formula; symmetry; system; functional; bulk modulus [GPa]; measured
GeSi6C7; I-4m2; -; DFT-PBEsol; 217; -
Mn2HfSnO6; R3; -; r2SCAN+U; 185; -
CsCuCoF6; C2/c; -; DFT-r2SCAN; 55; -
Sr2IrCu3Ga4; P-4m2; -; DFT-r2SCAN; 76; -
CsRb2Cu3As2; R-3m; -; r2SCAN+rVV10; 27; -
CaMgN; C2/m; -; DFT-r2SCAN; 39; -
Zr2Pd2InSb; I-42d; -; DFT-r2SCAN; 126; -
Au3O4; P21/c; -; DFT-r2SCAN; 88; -
defect chalcopyrite ZnGa2Se4; -; -; r2SCAN+rVV10; 47; ZnGa2Se4 (defect stannite, I-42m): bulk modulus 47 GPa (powder, 300 K, high-pressure X-ray diffraction)
Ca2TaN3; Cmc2_1; -; DFT-r2SCAN; 122; -
scheelite-type YVO4; -; -; DFT-r2SCAN; 155; bulk modulus 138 GPa (powder, high-pressure XRD)
TiGa3; I4/mmm; -; DFT-r2SCAN; 112; -
MnFeN2; I-42d; -; DFT-r2SCAN; 165; -
Ta2NbWB4; Amm2; -; DFT-r2SCAN; 308; -
Ca2Cu2BiSb; P-4m2; (1,1) superlattice; PET-OMAD-S (machine-learned potential); 57; -
Nb2RuTi3; P6_3/mmc; -; DFT-PBEsol; 174; -